First-principles data

Calculations on lanthanum oxyorthosilicate (10-1)/ruthenium diantimonide (010) with r2SCAN+rVV10 yield an interface separation energy of 0.578 J m-2, a shortest distance across the interface of 2.02 Å and a potential step due to the interface dipole of -1.01 eV.

With r²SCAN, we obtain for ZrCu2Ga2 [I4/mmm] (remark: metallic, and in good metals electrons carry most of the heat) a Pugh ratio (K/G) of 2.56, a compressional wave velocity of 5.08 km/s, a transverse elastic wave velocity v_t of 2.58 km/s, a v_m of 2.89 km/s, a θ_Debye of 346 K and a κ_L,min of 0.92 W m⁻¹ K⁻¹.

Calculations on the MgRu2O6(10-10) surface [P321] (top layer O, then 2 O and MgRu) with r²SCAN yield a work function of 5.87 eV.

Calculations on Sc3Pd2Ga7 [Cmmm] with r²SCAN yield a Ga 4p electron count per atom (filled states) of 2.3 and a mean energy of the filled gallium 4p states measured from the Fermi level of -3.34 eV.

Calculations on Fm-3m YN(100) on Pm-3m SrTiO3(100) with r2SCAN+rVV10 yield an interface separation energy of 1.38 J m-2, a shortest distance across the interface of 2.01 Å and a potential step due to the interface dipole of -1.46 eV.

With r2SCAN+rVV10 and r2SCAN, we obtain for K2TiS3 [C2/c] an electron–LO-phonon coupling constant α_e of 2.96, an electron polaron binding energy of 99 meV, an effective mass of the electron polaron of 2.6 mₑ, a hole Fröhlich parameter α_h of 2.81, a stabilisation energy of the hole polaron of 91 meV and a hole-polaron mass m_pol of 2.1 mₑ.

With r²SCAN, we obtain for the Ca3AsN(100) surface [Pnma] (top layer Ca, then CaAsN) a surface energy γ of 0.89 J m-2.

With a Pourbaix diagram (r2SCAN, with tabulated energies of ions and oxides), we obtain for zincospiroffite (Zn2Te3O8) (pH: 7) an aqueous decomposition free energy ΔG_pbx at 1.23 V and pH 7 of 0.17 eV per atom, a fraction of non-O, non-H atoms dissolved or released as gas at pH 7 and 1.23 V of 47 % and a volume ratio of oxygen-containing solid products to the parent phase at pH 7 and 1.23 V of 0.4.

Calculations on Mg2C3 [C2/m] with r²SCAN yield an energy offset between the first and second valence bands of 0.39 eV.

With LDA, we obtain for CaMgIn2 [Fm-3m] a lowest Γ-point phonon frequency excluding acoustic modes (imaginary reported as negative) of 84.34 cm-1.

With PET-MAD-S 1.6 (machine-learned potential), we obtain for In2Ga2SbAs3 [C2] a volume of 27.0 A^3/atom.

With r2SCAN+rVV10, we obtain for MnSbTe3 [Pnma] a mean energy of the filled tellurium 5s states measured from the Fermi level of -11.36 eV, a Te 5p electron count per atom (filled states) of 4.4 and a mean energy of the filled tellurium 5p states measured from the Fermi level of -2.93 eV.

With r2SCAN+U, we obtain for Sr3MgMn2O7 [Pmm2] a stiffness coefficient c44 of 74.2 GPa, a stiffness coefficient c55 of 27.9 GPa and a stiffness coefficient c66 of 89.3 GPa.

Calculations on SrMg5Cu2 [Immm] with r²SCAN yield an interband contribution to ε_2 at 0.5 eV of 104, an interband contribution to ε_2 at 0.75 eV of 50, an interband contribution to ε_2 at 1 eV of 25, an interband contribution to ε_2 at 1.25 eV of 16, an interband contribution to ε_2 at 1.5 eV of 14 and an interband contribution to ε_2 at 2 eV of 11.

With HSE06, we obtain for Gd2V2O2Se3 [P3m1] a theoretical band gap of 2.56 eV.

Calculations on rhodium(111)/tetragonal hafnium oxide (101) with r2SCAN+rVV10 yield a shortest distance across the interface of 2.07 Å and a potential step due to the interface dipole of 0.21 eV.